r2SCAN+U gives CuSiO3·H2O dioptase (remark: in its own antiferromagnetic order) a total magnetic moment per atom of 0.00 Bohr magnetons per atom.
B3LYP predicts that CoPt3 (space group Pm-3m) has a total magnetic moment per atom of 0.88 Bohr magnetons per atom. Experiment gives it a saturation moment per atom of 0.7 μB.
r2SCAN predicts that intermetallic LiCa2Mg3 (space group P6_3/mmc) has a total magnetic moment per atom of 0.00 Bohr magnetons per atom.
r2SCAN predicts that intermetallic Ba5Ca (space group Cmmm) has a total magnetic moment per atom of 0.13 Bohr magnetons per atom.
r2SCAN gives Sr3PdIrO6 (space group C2/c) a total magnetic moment per atom of 0.00 Bohr magnetons per atom.
r2SCAN gives intermetallic YSc5Ni2 (space group Cmcm) a total magnetic moment per atom of 0.00 Bohr magnetons per atom.
r2SCAN predicts that Au3SnP7 (gold tin phosphide) (space group P2_1/m) has a total magnetic moment per atom of 0.00 Bohr magnetons per atom.
PBEsol gives Fe5Ge2 (space group Ibam) (+2% biaxial strain in the (001) plane, other dimensions held) a total magnetic moment per atom of 1.38 Bohr magnetons per atom.
r2SCAN gives Mo2Cr4Ge3C3 (space group C2/c) a total magnetic moment per atom of 0.00 Bohr magnetons per atom.
r2SCAN+rVV10 predicts that AgVTe4 (silver vanadium telluride) (space group C2/m) has a total magnetic moment per atom of 0.00 Bohr magnetons per atom.
HSE06 predicts that intermetallic Fe4CoIr7 (space group Cmmm) (remark: not the ground state) has a total magnetic moment per atom of 1.39 Bohr magnetons per atom.
r2SCAN predicts that GdScO3 (gadolinium scandium oxide) (space group R-3) has a total magnetic moment per atom of 0.00 Bohr magnetons per atom.
r2SCAN+rVV10 predicts that BaPtSe3 (barium platinum selenide) (space group P6_3/mmc) has a total magnetic moment per atom of 0.00 Bohr magnetons per atom.
r2SCAN+U predicts that Mn2ZrO6 (space group C2/m) has a total magnetic moment per atom of 0.00 Bohr magnetons per atom.
HSE06+D3 predicts that PbBi7O8Cl8 (space group I4mm) has a total magnetic moment per atom of 0.00 Bohr magnetons per atom.
r2SCAN+U+rVV10 gives Ba2TiOF6 (space group Cc) a total magnetic moment per atom of 0.00 Bohr magnetons per atom.
r2SCAN+U gives CoK2Si3O8 (space group P1) a total magnetic moment per atom of 0.21 Bohr magnetons per atom.
r2SCAN predicts that ordered Hf0.5Zr0.5Ru (space group Fm-3m) has a total magnetic moment per atom of 0.00 Bohr magnetons per atom.
r2SCAN predicts that intermetallic Mn2Ni3 (space group R-3m) (-2.4% biaxial strain in the (10-10) plane) (remark: doubtful) has a total magnetic moment per atom of 1.05 Bohr magnetons per atom.
r2SCAN gives SrOsTeO6 (space group P312) a total magnetic moment per atom of 0.00 Bohr magnetons per atom.
r2SCAN predicts that intermetallic Y5ScCu4 (space group P4/mmm) has a total magnetic moment per atom of 0.00 Bohr magnetons per atom.
r2SCAN+U gives LiMg5NiScO8 (space group P4/mmm) a total magnetic moment per atom of 0.00 Bohr magnetons per atom.
HSE06 gives K3Mn2O8 (space group R3m) (remark: the magnetic order is undecided) a total magnetic moment per atom of 0.08 Bohr magnetons per atom.
r2SCAN predicts that Gd2(C2O4)(HPO3)2·4H2O (space group P-1) has a total magnetic moment per atom of 0.00 Bohr magnetons per atom.